Calculated properties

| Crystal | Space group | Case | Method | Eem(Mn²⁺) [eV] |
|---|---|---|---|---|
| ZnMg3O4 | #139 | ion: Mn2+, site: Mg | a hybrid's calculation of manganese's light (HSE06 ΔSCF on r²SCAN+U's structure, scaled to measurement) | 1.67 |